compound & expt. & method & spin moment of Ni [μB] \\
\hline
γ′-trinickel aluminide & ordered moment 0.075 μB (cubic Cu3Au type (L1_2), for Ni, magnetisation) & HSE06 & 0.57 \\